Computed values

1. orthorhombic AlTiGe [Cmcm, no. 63], (151)-oriented surface: r2SCAN WF 3.99 eV
2. VGaAl [I4/mmm]: r2SCAN incompressibility 125 GPa
3. orthorhombic V₅Ge [Cmmm, no. 65], external pressure of 15 GPa: r2SCAN (remark: without LO-TO splitting) highest phonon wavenumber at q = 0 (without LO–TO splitting) 369 cm^-1
4. orthorhombic PtCaGeSi [Cmcm, no. 63]: r2SCAN G-modulus 35.7 GPa, Young modulus 95.4 GPa, Poisson's ratio σ 0.33, volumetric mass density 7.20 g/cc, K 94.1 GPa, AU 0.35
5. tetragonal CuNiY₂C [P4/mmm, no. 123]: r2SCAN resistivity ρ at 300 K 23.3 μΩ-cm
6. orthorhombic ordered Ba₀.₅Sr₀.₅PdAs₂ [Amm2, no. 38]: r2SCAN (remark: metallic, and in good metals electrons carry most of the heat) bulk/shear modulus ratio 2.54, longitudinal sound velocity 4.09 km s⁻¹, transverse sound velocity 2.08 km s⁻¹, vm 2.33 km s⁻¹, characteristic Debye temperature Θ 244 K, κL,min 0.57 W/(m K)
7. Bi2O2(TeO3) [Aem2]: r2SCAN+rVV10 mh* (∥ a) 1.2 m₀, hole effective mass along the b axis 1.8 m₀, hole eff. mass (c direction) 4.1 m₀
8. triclinic C₈H₈Cl₂CuNO₂ [P1̄, no. 2]: r2SCAN+rVV10 volume 10.8 Å³ per atom; vs measured: volume = 11.24 Å³/atom (296 K, diffraction)